Computed values

As measured, Si0.2Ge0.8 (hexagonal (lonsdaleite, 2H) random alloy, P63/mmc) has a band gap of 0.57 eV (nanostructure, 4 K, photoluminescence). With evGW0@r2SCAN, we obtain for ordered Si0.2Ge0.8 (space group R-3m, No. 166) (P = 4.5 GPa) a calculated smallest direct gap of 1.263 eV. With DD-r2SCANH, we obtain for Ba2Lu2AgAuSe2Te4 (space group Amm2, No. 38) a calculated smallest direct gap of 2.068 eV.